According to HSE06 + spin-orbit coupling, In0.25Al0.75Sb/InAs0.75Sb0.25 on InAs(001) has a CBO (InAs0.75Sb0.25 relative to In0.25Al0.75Sb) of -1.283 eV, a VBO (In0.25Al0.75Sb relative to InAs0.75Sb0.25) of 0.120 eV, a calculated band gap Eg of In0.25Al0.75Sb of 1.226 eV and a calculated band gap Eg of InAs0.75Sb0.25 of 0.063 eV.

At the the study of a defect (r2SCAN, against HSE06's band edges) level, fluorine at an interstitial site in calcium ferrite-type MgAl2O4 shows an E_form (mid-gap Fermi level, growth conditions favoring the defect) of 3.33 eV and an interstitial incorporation energy of fluorine from its elemental phase, with the Fermi level at the centre of the band gap of 0.00 eV.

According to r2SCAN+rVV10, YInBr6 (C2) (at 300 K) has a lattice thermal conductivity along the a axis within a single 100 nm grain of 0.81 W/m-K, a lattice contribution to the thermal conductivity along b within one grain of size 100 nm of 0.78 W/m-K and a κL ∥ c (within one 100 nm grain) of 0.40 W/m-K.

At the DFT-r2SCAN level, NdHo3S6 (P21/m) (at 300 K) shows a median free path ℓ of the phonons that carry heat of 40 nm, a median phonon group velocity (heat-carrying modes) of 2.2 km s⁻¹ and a median relaxation time of heat-carrying phonons of 18 ps.

According to DFT-r2SCAN, Sn5S2SeTe2 (C2/m) has a mean atomic volume of 28.1 Å3/atom.

According to DFT-r2SCAN, a (101) slab of InGeTaS5 (P-1) (outermost layer 3 S, subsurface InS2, from the bulk band edges) has a surface electron affinity of 5.44 eV.

According to r2SCAN+rVV10, CaIn2Sb2 (R-3m) has a bare plasma frequency ωpl of 0.95 eV, a vF,rms of 5.43 ×10⁵ m/s, a ρ0λ product of 305 ×10⁻¹⁶ Ω m², a lowest free-carrier plasma energy of 0.77 eV, a ħω_p (max) of 1.22 eV and a ρλ along the most favorable axis of 205 ×10⁻¹⁶ Ω m².

According to r2SCAN+rVV10, AgBi (P2_1/m) has a calculated fundamental gap including spin–orbit effects of 0.00 eV. When AgBi (phase not stated) is measured, the band gap is 0 eV (a metal, no gap).

According to DFT-r2SCAN, a substitutionally disordered alloy of Cr0.5Mo0.5 (Im-3m) has an average Cr–Cr nearest-neighbor distance of 2.64 Å, a mean Cr–Mo NN distance of 2.65 Å and an average Mo–Mo nearest-neighbor distance of 2.66 Å.

According to r2SCAN+U+rVV10, Rb4Mn3Cl10 (I4/mmm) has a 4p orbital population per Rb atom (occupied states) of 6.0, a DOS-weighted average of E − E_VBM over occupied Rb 4p states of -9.09 eV, a 3d orbital population per Mn atom (occupied states) of 5.2, a DOS-weighted average of E − E_VBM over occupied Mn 3d states of -2.49 eV, a 3p orbital population per Cl atom (occupied states) of 5.7 and a DOS-weighted average of E − E_VBM over occupied Cl 3p states of -1.86 eV.

At the DFT-r2SCAN level, Fe4Ir2AlSi (P-4m2) shows a resistivity–mean free path product along the worst axis of 12.3 ×10⁻¹⁶ Ω m² and a current spin polarisation P of 53 %.

According to vdW-DF-cx, Zr4Au (C2/m) has a DOS within ~0.2 eV of EF of 1.118 states/eV per atom.

According to the RPA on formation and cohesion (on r2SCAN's orbitals), Al2Si2O7 (C2/c) has an atomisation energy per atom within the random phase approximation (RPA) of 6.17 eV/atom and an E_f (RPA) of -3.21 eV/atom. Experiment gives Al2Si2O7 (phase not stated) a formation enthalpy of -767.5 kcal/mol (298 K).

According to DFT-r2SCAN, Co3Ge4 (Pnma) has a resistivity–mean free path product along the worst axis of 119 ×10⁻¹⁶ Ω m².

According to r2SCAN+rVV10, MgZr2SnO6 (Pc) has a density ρ of 5.30 g cm⁻³, an E_hull (compound itself excluded from the hull) of 73 meV/atom and an energy of cohesion of 6.54 eV/atom.

According to DFT-HSE06, a (0001) slab of Ti2TaMo2 (R-3m) (4.6 Å film) has an E_vac − EF of 3.63 eV.

At the DFT-HSE06 level, Ba2Ge (Pnma) shows a calculated bandgap of 0.31 eV.

According to DFT-r2SCAN, RhSb (P6_3/mmc) has a hyperbolic window width of 0.00 eV and a mean ε2 over 800–2500 nm (interband only, no Drude term) of 21.

According to r2SCAN with HSE06 band edges, a substitutional nitrogen impurity at the oxygen site in Ga(IO3)3 (P6_3) (site 6c at 0.13 0.55 0.79, in equilibrium with the phases into which the crystal would decompose) (remark: further charges may be stable) has a formation energy (charge +3, Fermi level at VBM) of 2.06 eV, a formation energy (charge +2, Fermi level at VBM) of 2.98 eV, a formation energy (charge +1, Fermi level at VBM) of 4.22 eV, a formation energy (charge 0, Fermi level at VBM) of 5.43 eV and a formation energy (charge -1, Fermi level at VBM) of 7.62 eV.

According to DFT-PBEsol, In9GaPb2 (P4/mmm) (+1% biaxial strain in the (010) plane) (remark: doubtful) has an E(ε) − E(0) of 1.423 meV/atom.

At the r2SCAN+rVV10 level, KHg2AlBr4 (P1) shows an Al quadrupolar coupling constant CQ (absolute value) of 1.64 MHz and a position of the highest-frequency peak in the aluminum NQR spectrum of 0.456 MHz.

At the r2SCAN+rVV10 level, CdS(110) (F-43m) on InAs(110) (F-43m) shows a VBO (CdS relative to InAs) of -1.13 eV.

According to r2SCAN+U, a (110) slab of Ni2P2O7 (C2/m) has a surface IP of 7.57 eV.

At the DFT-r2SCAN level, a substitutionally disordered alloy of Co2Mn0.5Hf0.5Sn (Fm-3m) shows a ΔE_mix of 22.1 meV/atom, a regular-solution interaction parameter of 0.353 eV per shared site, a total spin moment per atom of 0.88 μB/atom, a density ρ of 10.35 g cm⁻³ and a unit-cell volume increase over the Vegard value of 0.6 %.

At the r2SCAN+rVV10 level, InSbTe2 (R-3m) (remark: metallic, and in good metals electrons carry most of the heat) shows a ratio of bulk to shear moduli (K/G) of 1.57, a vl of 3.36 km s⁻¹, a transverse speed of sound of 1.97 km s⁻¹, an average sound velocity of 2.18 km s⁻¹, a Debye temperature (ΘD) of 206 K and a κph,min of 0.41 W/m-K.

According to r2SCAN+rVV10, Bi2Se2S (R3m) has a mean Bi Bader volume of 23.6 Å^3, a mean Se Bader volume of 31.5 Å^3 and a mean S Bader volume of 30.3 Å^3.

At the r2SCAN + spin-orbit coupling level, p-type carriers in TlPd3O4 (Fm-3m) (remark: The undoped crystal's own electrons and holes change the coefficient by 10 μV/K or more up to 10¹⁸ per cm³ at 900 K, and the second set's often at heavier doping and lower temperature too. Those values hang on the gap, and on giving electrons and holes the same relaxation time. r2SCAN usually makes a gap too narrow. HSE06 gives these bands a gap of 1.96 eV) shows a Seebeck coefficient α for a doping density of 1e+18/cm³ at 300 K of 609 μV K⁻¹, a Seebeck coefficient α for a doping density of 1e+19/cm³ at 300 K of 411 μV K⁻¹, a Seebeck coefficient α for a doping density of 1e+20/cm³ at 300 K of 221 μV K⁻¹ and a Seebeck coefficient α for a doping density of 1e+21/cm³ at 300 K of 77 μV K⁻¹.

At the DFT-r2SCAN level, Ho6Cu16Al7 (Fm-3m) shows an electron population outside the atomic regions per formula unit of 0.19.

According to HSEsol, InSb (remark: of the electrons alone, at long wavelengths) has an index of refraction (n) of 3.74 and a birefringence magnitude of 0.000. In the lab, it shows a refractive index of 4 (zincblende, 300 K).

According to DFT-r2SCAN, Y2MgCo5Ni4 (Cm) has a highest magnetic moment on any atom of 1.84 Bohr magnetons, a magnetisation μ0M of 0.60 T, a modulus of the electron spin polarization P(EF) of 54 % and a ferromagnetic stabilization energy relative to the lowest competing magnetic order of 7 meV per magnetic atom.

According to DFT-r2SCAN, wurtz-kesterite Ag2ZnSiS4 has a calculated minimum direct band gap of 2.36 eV. Experimentally, it has an optical gap of 3.28 eV (at an unstated temperature, by diffuse reflectance spectroscopy).

At the DFT-r2SCAN level, La2B3Br (P-6m2) shows a compression modulus of 74 GPa.